{"compound": "wurtzite AlAs", "space_group": "P6_3mc", "expt.": "AlAs (F-43m): Poisson's ratio = 0.27, longitudinal speed of sound = 5.7 km/s (approximate, derived from GaAs/AlAs superlattice line frequencies with elastic model, along growth axis, Raman folded acoustic phonons); AlAs (zincblende, F-43m): Vickers hardness = 5 GPa", "method": "PBE", "C33 [GPa]": 141.3, "C44 [GPa]": 31.70, "Voigt-Reuss-Hill Poisson ratio ν_VRH": 0.259, "HV (empirical estimate) [GPa]": 5.825, "polycrystalline longitudinal elastic wave velocity vl [km/s]": 5.748, "vt (polycrystal) [km/s]": 3.276}
{"compound": "nitratine (NaNO3)", "space_group": "R-3c", "expt.": "C33 = 32.8 GPa (by ultrasonic pulse echo, on a single crystal), C44 = 11.3 GPa (nitratine, single crystal, 298 K), longitudinal speed of sound = 5.31 km/s (298 K)", "method": "PBEsol", "C33 [GPa]": 31.79, "C44 [GPa]": 14.56, "Voigt-Reuss-Hill Poisson ratio ν_VRH": 0.292, "polycrystalline longitudinal elastic wave velocity vl [km/s]": 4.567, "vt (polycrystal) [km/s]": 2.475, "Debye temperature from elastic wave velocities [K]": 355.1}